Crystal & Symmetry & System & Method & Remark & Result & experiment \\
\hline
NbMo8 & I4/mmm & +1% biaxial strain in the (001) plane & DFT (PBEsol) & - & average volume per atom 16 A^3/atom & - \\
ordered Sn$_{0.5}$Ge$_{0.5}$O$_2$ & Cmmm & antimony substitutional on germanium (Sb$_{Ge}$), growth conditions giving the lowest defect formation energy & r2SCAN with HSE06 band edges & further charges may be stable & formation energy for E$_F$ in the middle of the band gap -1.28 eV & - \\
substitutional Pt on the Ti site at the C49-TiSi$_2$(010)/Si(001) interface & - & 1.69 x 10^14 cm^-2 & r2SCAN meta-GGA & another sort of site lies lower; the contact is strongly strained; an idealized interface; this method failed its lab check & energy on the substitutional site in the interior of Si relative to the main interface site 1.60 eV; relative energy when substituting for Si in the first Si atomic layer (main interface site = 0) -0.41 eV; substitutional site energy on the Ti site at the interface, relative to the main interface site 0.00 eV; relative energy of a dopant substituting for Ti in the 2nd atomic layer of C49-TiSi$_2$ (main interface site = 0) 0.22 eV; E$_{bulk}$ − E$_{interface}$ for a substitutional dopant on the Ti site of C49-TiSi$_2$, with E$_{interface}$ taken at the main interface site 2.68 eV; E$_{bulk}$ − E$_{interface}$ for a substitutional dopant on the Si site of C49-TiSi$_2$, with E$_{interface}$ taken at the main interface site 0.98 eV & - \\
In$_5$AlN$_3$P$_3$ & P3m1 & - & sX-LDA & - & theoretical VBM–CBM gap 0.0 eV & - \\
La$_2$ZrS$_5$ & Pnma & geometry: r2SCAN & CAM-B3LYP & - & theoretical VBM–CBM gap 4.7 eV & - \\
C12H8CdN4O2 & P21/c & - & r2SCAN+rVV10 shifted to the HSE06 gap & - & photon energy at which the direct absorption coefficient reaches 1 μm⁻¹ 2.98 eV; theoretical excess of the optical onset over the energy gap 0.01 eV; photon energy at which the direct absorption coefficient reaches 10 μm⁻¹ 3.08 eV; direct-transition absorption coefficient α(589 nm) 0.00 per μm; theoretical maximum power conversion efficiency of a 0.5 μm thick solar cell from direct absorption 4.7 % & - \\
CaErTe$_2$ & R$\bar{3}$m & - & r2SCAN+rVV10 & - & density ρ 6.50 g/cm³; energy relative to competing phases 27 meV/atom; N(E$_F$) 0.40 per eV per atom & - \\
ordered Hf$_{0.25}$Ti$_{0.75}$N & Pm$\bar{3}$m & - & r2SCAN meta-GGA & - & elastic stiffness C11 606 GPa; elastic stiffness C12 129 GPa; elastic stiffness C44 163 GPa & - \\
Ti4RhAu3 & I4/mmm & - & HSE06 hybrid DFT & - & formation energy from the elements -0.4 eV/atom & - \\
SrCa5Po6 & C2/m & - & r2SCAN+rVV10 & - & mean Bader effective charge Q$_B$ of Sr 1.44 e; mean Bader effective charge Q$_B$ of Ca 1.46 e; mean Bader effective charge Q$_B$ of Po -1.46 e & - \\
AgIn4AlSe8 & P-42m & at 600 K & r2SCAN+rVV10 & - & median velocity of phonons carrying heat along the best-conducting direction 1.0 km s⁻¹; median relaxation time τ of the heat carriers in the direction of maximum thermal conductivity 4.6 ps & - \\
C$_{14}$H$_{15}$Cl$_2$HgN$_3$ & P$\bar{1}$ & - & HSE06 hybrid DFT & - & theoretical VBM–CBM gap 2.5 eV & - \\
indium tantalate & Cmcm & - & HSE06 hybrid DFT & - & average volume per atom 15 A^3/atom & InTaO4 (P2/c): volume = 11.98 Å³/atom (diffraction) \\
Y$_2$ScIn$_3$Se$_6$ & C2/m & thallium substitutional on indium (Tl$_{In}$) (site 2 of 2), 1 out of 12 & SevenNet-0 (machine-learned potential) & - & substitutional energy -0.4 eV & - \\
MgMnTi(PO$_4$)$_3$ & Cc & - & HSE06 hybrid DFT & - & theoretical minimum direct band gap 2.79 eV & - \\
RbBiS$_2$ & R$\bar{3}$m & holes in the valence band & HSE06 with spin–orbit coupling & - & absolute Seebeck coefficient S(T = 300 K) at doping level N = 1e+18 cm⁻³ 772 μV K⁻¹; absolute Seebeck coefficient S(T = 300 K) at doping level N = 1e+19 cm⁻³ 574 μV K⁻¹; absolute Seebeck coefficient S(T = 300 K) at doping level N = 1e+20 cm⁻³ 376 μV K⁻¹; absolute Seebeck coefficient S(T = 300 K) at doping level N = 1e+21 cm⁻³ 182 μV K⁻¹ & - \\